Computed values

In experiments on unstrained Ga3Ta (I4/mmm), the volume is 16.05 Å³/atom (diffraction).
Task: estimate the PET-MAD-S 1.6 (machine-learned potential) result for TiAl3-type Ga₃Ta ((001) biaxial strain, ε = +1.2%).
Answer: volume 15.7 A^3/atom

Task: estimate the PBEsol result for a (110)-oriented film of AuTi (thickness ≈ 7 Å, Cu substituted for the outermost Au).
Answer: calculated electronic band gap 0.00 eV

Q: What does PBEsol+DMFT at 600 K with a fixed double counting, paramagnetic give for V₃AgS₆ (space group P31m, No. 157) (double counting: fixed, kelvin: 600)?
A: The DMFT bandgap E_g in the PM phase is 0.0 eV, the DMFT mass enhancement 1/Z is 1.7, the Sommerfeld constant per formula unit calculated within DMFT is 50.5 mJ/(mol K²), the largest long-time local moment (z component, paramagnetic DMFT) is 0.6 μB and the largest DMFT instantaneous local moment m_inst along the spin quantisation axis is 1.88 μB.

Q: What does r2SCAN+rVV10 give for Sc₄NCl₆ (space group Pbam, No. 55)?
A: The crystallographic density D_x is 2.83 g/cm³, the formation energy ΔE_cp relative to the most competing phases is 6 meV atom⁻¹, the cohesive energy (E_coh) is 5.00 eV/atom and the DOS at the Fermi level is 0.40 per eV per atom.

Task: estimate the MACE-MPA-0 (machine-learned potential) result for GaInNAs (space group Pmm2, No. 25) (remark: doubtful: it relaxed to a cell whose proportions differ from the given one's by over 8%).
Answer: lowest ω_opt(Γ) (< 0 if imaginary) 75.57 1/cm

Q: What does PBE+D3(BJ) give for a nanosheet of PtPdCl₄ (space group Pc, No. 7) (2L)?
A: The energy of cleavage is 0.37 J m⁻².

Task: estimate the PBE result for RbFeCl3 (space group Amm2).
Answer: volume 26.6 A^3/atom

Q: What does optB86b-vdW give for Au2BrF (space group Cmm2)?
A: The volume is 21.8 A^3/atom.

Task: estimate the r2SCAN+rVV10 result for Tl₁₁Cd₂Cs₅ (space group Amm2, No. 38).
Answer: crystallographic density D_x 7.76 g/cm³, formation energy ΔE_cp relative to the most competing phases -23 meV atom⁻¹, cohesive energy (E_coh) 1.99 eV/atom and DOS at the Fermi level 0.25 per eV per atom

Experiment gives NiBaO2 (Cmcm) a volume of 15.58 Å³/atom (diffraction).
Q: What does r2SCAN+U give for NiBaO₂ (space group P3₁21, No. 152)?
A: The volume is 16.6 A^3/atom.

Experimentally, MnF2 (rutile, P42/mnm) has a band gap of 9.0 eV.
Task: estimate the r2SCAN+U result for MnF2 (space group Aea2).
Answer: calculated minimum vertical gap between the valence and conduction bands 3.85 eV

Q: What does r2SCAN+rVV10 give for ScKO₂ (space group R3̄m, No. 166)?
A: The E_form is -3.09 eV/atom.